Compound, Symmetry, Case, Method, Remark, Static dielectric constant, lab value
SrFe2(PO4)2, P21/c, -, r2SCAN+U and HSE06, -, 10.2, -
Cu2Ga2Se3S, C2, -, DFT-r2SCAN, -, 11.3, -
AlB2N2P, I-4m2, -, DFT-PBEsol, doubtful, 11.3, -
La4VOSe6, P63mc, -, r2SCAN and PBEsol+U, -, 21.6, -
ZnNi4O5, Immm, -, r2SCAN+U and HSE06, -, 13.3, -
CsC2N5, C2/c, -, DFT-r2SCAN, -, 4.6, -
K2C3O3N3H, Cmcm, -, DFT-r2SCAN, -, 6.2, -
BiAlTe3, P21/m, -, r2SCAN and r2SCAN+rVV10, -, 24.3, -
orthorhombic HoCrO3, -, -, r2SCAN+U and HSE06, -, 15.5, -
monoclinic La2CoMnO6, -, -, r2SCAN+U and PBEsol+U, -, 25.4, "static permittivity = 11.8 (monoclinic double perovskite, ceramic, 300 K, infrared reflectivity)"
CaSnO3, Cmcm, "+2% strain along [100], no Poisson relaxation", r2SCAN+D3(BJ)-ATM, -, 12.9, unstrained CaSnO3 (Pnma): static permittivity = 14 (ceramic)
skutterudite IrP3, Im-3, -, DFT-r2SCAN, -, 15.9, -